{"formula": "Na2WO4 (cubic spinel, Fd-3m, Z = 8, ceramic, 300 K, powder XRD)", "source": "experimental", "volume of the unit cell [Å³]": 759}
{"formula": "SiO2 (P3221, 9 atoms per cell, 298 K, diffraction)", "source": "experimental", "volume of the unit cell [Å³]": 113}
{"formula": "CH3O2N4 (Pna21, Z = 8, 173 K, diffraction)", "source": "experimental", "volume of the unit cell [Å³]": 749}
{"formula": "PbFBr (tetragonal, P4/nmm, Z = 2)", "source": "experimental", "volume of the unit cell [Å³]": 133}
{"formula": "CaSb2O6 (P-31m, 9 atoms per cell)", "source": "experimental", "volume of the unit cell [Å³]": 118}
{"formula": "CrB (Cmcm, 8 atoms per cell, polycrystal, X-ray diffraction)", "source": "experimental", "volume of the unit cell [Å³]": 68}
{"formula": "LaRu2 (Fd-3m, 24 atoms per cell, diffraction)", "source": "experimental", "volume of the unit cell [Å³]": 457}
{"formula": "MnSi (FeSi type (B20), P213, Z = 4)", "source": "experimental", "volume of the unit cell [Å³]": 94}
{"formula": "CoC34O4 (R-3m, hexagonal axes, Z = 6, 90 K, diffraction)", "source": "experimental", "volume of the unit cell [Å³]": 2760}
{"formula": "CsHoCdTe3 (Cmcm, Z = 4, 293 K, diffraction)", "source": "experimental", "volume of the unit cell [Å³]": 881}
{"formula": "TiO2 (I41/amd, 12 atoms per cell, diffraction)", "source": "experimental", "volume of the unit cell [Å³]": 136}
{"formula": "Li3SbO4 (P2/c, Z = 2, 293 K, diffraction)", "source": "experimental", "volume of the unit cell [Å³]": 152}